Measured properties

LaMnAsO (P4/nmm, powder, tetragonal ZrCuSiAs type, 290 K) by measurement -> magnetic order antiferromagnetic
Pr0.7Sr0.3MnO3 (Pnma, powder, orthorhombic perovskite, 5 K) by measurement -> magnetic order ferromagnetic
YbB4 (P4/mbm, down to 0.34 K) by measurement -> magnetic order none
DyVO3 (Pnma, of the V moments, in a G-type pattern, by neutron diffraction, on a single crystal, for V) by measurement -> magnetic order antiferromagnetic
NbMn2 (P63/mmc, down to 3 K, from the magnetic susceptibility, on a polycrystal) by measurement -> magnetic order none